First-principles data

When monoclinic KCu6As3 (Cm, monoclinic) is calculated with DFT (PBEsol), the mass density is 5.81 g/cm^3 and the density of states at the Fermi energy is 0.29 per eV per atom.

We ran r2SCAN+U+rVV10 on LiMnO2 (Pnma) and found that its mass density is 4.28 g/cm^3 and its formation energy with respect to competing phases is 65 meV/atom. In experiments on LiMnO2 (orthorhombic, Pmmn), the density is 4.2 g/cm³.

When tetragonal CaCd4Ge3 (P4/mmm, tetragonal) (no spin) is calculated with DFT (r2SCAN), the V/N is 23 Å³/atom.

We ran DFT (PBEsol) on rock-salt SrS (Fm-3m, cubic) and found that its V/N is 27 Å³/atom. Experimentally, SrS (Fm-3m) has a volume of 27.27 Å³/atom (diffraction).

When a sheet of ZrSn2S6 (C2/m) (2 layers) is calculated with MACE-MPA-0+D3(BJ) (machine-learned potential), the cleavage energy is 0.4 J/m2.

We ran a learned potential, at 300 K with vibrations, on a structure that the potential relaxed and DFT didn't on hexagonal NbNi5Ga4 (P63/mmc, hexagonal) and found that its MLIP atomic volume at room temperature with phonon contributions is 12.78 Å³/atom.

When tetragonal Li7Ti2Al3 (P4mm, tetragonal) is calculated with DFT (r2SCAN), the mass density is 1.80 g/cm^3, the formation energy with respect to competing phases is 71 meV/atom, the E_coh is 2.72 eV per atom and the density of states at the Fermi energy is 0.36 per eV per atom.

We ran r2SCAN+rVV10 on 321 phase Nb3CAs2 (wavelength: 633, thickness: 10) and found that its minimum plasma energy over polarizations is 3.45 eV, its middle principal plasma frequency normalised by the highest is 1, its reflectivity R(λ = 633 nm) is 50 %, its −Re(ε)/Im(ε) at a wavelength of 633 nm is 0.00, its CIELAB L* is 75 and its a* value is 1.

We ran PET-OMat-S (machine-learned potential) on cubic CoTi2 (Fm-3m, cubic) and found that its lowest Γ-point phonon frequency excluding acoustic modes (imaginary reported as negative) is 233.2 1/cm.

When PdBO2 (R-3m) is calculated with DFT (r2SCAN), the mass density is 7.46 g/cm^3, the formation energy with respect to competing phases is 722 meV/atom, the E_coh is 5.02 eV per atom and the density of states at the Fermi energy is 0.11 per eV per atom.

When orthorhombic PbIBr (Pnma, orthorhombic) is calculated with DFT (r2SCAN), the mass density is 6.62 g/cm^3, the formation energy with respect to competing phases is 25 meV/atom and the E_coh is 2.69 eV per atom.

We ran DFT (r2SCAN) on trigonal MoWC2 (P-3m1, trigonal) and found that its electrical resistivity at 300 K is 29 μΩ cm.